Computed values

BaSn₂O₂(OH)₂ (space group P2₁/m), valence-band holes
functional: r²SCAN+SOC
S at carrier concentration 1e+18 cm⁻³ and T = 900 K: 715 μV/K
S at carrier concentration 1e+19 cm⁻³ and T = 900 K: 517 μV/K
S at carrier concentration 1e+20 cm⁻³ and T = 900 K: 319 μV/K
S at carrier concentration 1e+21 cm⁻³ and T = 900 K: 126 μV/K

Zr₆FeRu₅ (space group Immm)
functional: DFT (r2SCAN)
avg. Bader vol. (Zr): 13.3 Å³
avg. Bader vol. (Fe): 17.2 Å³
avg. Bader vol. (Ru): 21.8 Å³

monolayer PtTe2 on Pb(111)
functional: r²SCAN+rVV10
work per unit area to rigidly separate the interface: 0.513 J/m^2
interfacial separation d_int: 3.20 Å
contact work function: 3.90 eV
VL shift on addition of the two-dimensional layer: 0.589 eV

Cs₂SbCl₆ (space group I4₁/amd)
functional: r²SCAN+rVV10
ΔHf: -1.7 eV/atom

AsS₂ (space group P3̄m1)
functional: r²SCAN+D3(BJ)
cell volume per atom: 20 Å³ per atom

LiTlNiF₆ (space group P4₂nm)
functional: r²SCAN+U
net spin moment: 0.0 μB/atom

HgPtO₂ (space group R3̄m)
functional: DFT (r2SCAN)
Re εr at 633 nm wavelength: -0.86
imaginary part of the relative permittivity at 633 nm: 7.0

SrCu6Al6 (space group Immm)
functional: DFT (r2SCAN)
number of electrons in occupied 3d states per Cu atom: 9.7
mean energy of the filled copper 3d states measured from the Fermi level: -3.53 eV
number of electrons in occupied 3p states per Al atom: 2.5
mean energy of the filled aluminum 3p states measured from the Fermi level: -3.54 eV

Ni₃Mg (space group I4/mmm)
functional: DFT (r2SCAN)
cell volume per atom: 12 Å³ per atom

β-CsPbBr₃
functional: r²SCAN+SOC
intrinsic a-axis thermopower at 600 K: 63 μV/K
intrinsic a-axis thermopower at 900 K: 46 μV/K
c-axis Seebeck coefficient αc (undoped, T = 600 K): -113 μV/K
c-axis Seebeck coefficient αc (undoped, T = 900 K): -105 μV/K

delafossite YCuO₂ (space group R3̄m), Cu self-interstitial
functional: r²SCAN with HSE06 band edges
zero-phonon transition energy for hole capture by the q = 0 defect: 2.51 eV
relaxation energy for hole capture in charge state 0: 0.59 eV
⟨ħω⟩ (h⁺ capture, initial q = 0): 43 meV
classical NMP hole-capture barrier (initial charge state 0): 1.55 eV
luminescence band maximum for radiative capture of a hole by the defect with charge 0: 1.92 eV
luminescence band width at 300 K for capture of a hole by the defect with charge 0: 0.46 eV

RbMg(CO3)F (space group P-62m), (11-20) surface, ending in 2 Rb over 2 O, from the bulk band edges
functional: hybrid DFT (HSE06)
E_vac − E_CBM: -1.4 eV

PtCoO₂ (0001)/zinc gallate (111), coincidence cell 3
functional: r²SCAN+rVV10
remark: this method failed a lab check: work of separation
interfacial work of separation: 3.95 J/m^2

YFBr₂ (space group P6₃/mmc), two-dimensional crystal, 2 layers
functional: r²SCAN+D3(BJ)
cleaving energy: 0.2 J/m^2

Nb3Te4 (space group P63/m), at 300 K
functional: r²SCAN+rVV10
median mean free path Λ of thermal energy carriers: 37 nm
v_median of heat-carrying phonons: 2.0 km s⁻¹
thermal-conductivity-weighted median phonon lifetime: 19 ps

FeNi₉Al₂ (space group P3̄m1)
functional: DFT (r2SCAN)
mass density: 8.08 g/cm^3
decomposition energy ΔEd (compound minus competing phases): 5 meV per atom
cohesive energy: 4.80 eV/atom
density of states at the Fermi energy: 0.45 per eV per atom

Ti₂Ir₃In (space group P4/mmm)
functional: DFT (r2SCAN)
compression modulus: 212 GPa

ScP (space group Pm-3m)
functional: DFT (r2SCAN)
ΔHf: -1.0 eV/atom
measured: ScP (Fm-3m): formation enthalpy = -343 kJ/mol (298 K, Knudsen effusion at 1767-2209 K)

Sr₂NiV₁₁O₂₂ (space group Pm)
functional: r²SCAN+U
spin splitting between the valence band edges: 0.06 eV
energy of the other spin channel's band edge above the conduction band minimum: 0.65 eV

Pu2BrF4 (space group R-3m)
functional: r²SCAN+U
color coordinate L*: 40
CIELAB red-green coordinate a*: 1
CIELAB yellow-blue coordinate b*: -3
metric chroma C*ab: 3

MnNi₃Ga (space group C2/c)
functional: DFT (r2SCAN)
computed band-gap energy: 0.0 eV

MgHf₂O₅ (space group Cmcm), N incorporated on the O sublattice, site 8f at 0 0.31 0.07
functional: r²SCAN with HSE06 band edges
remark: further charges may be stable
E_ZPL (electron capture, initial charge 0): 4.32 eV
dFC (electron capture, initial charge state 0): 1.32 eV
average phonon energy ⟨ħω⟩ for electron trapping at a defect of charge 0: 55 meV
lower bound on the electron–phonon coupling strength (Huang–Rhys S) for electron capture at defect charge 0: 23.9
classical energy barrier to non-radiative electron capture by the defect in charge state 0: 1.70 eV
free-to-bound emission peak (radiative electron capture, initial q = 0): 3.00 eV

beta-cristobalite SiO2 (space group I-42d)
functional: hybrid DFT (HSE06)
computed band-gap energy: 7.7 eV
measured: SiO2 (phase not stated): band gap = 9.0 eV (300 K)

La₅Al (space group C2/m)
functional: DFT (r2SCAN)
net spin moment: 0.0 μB/atom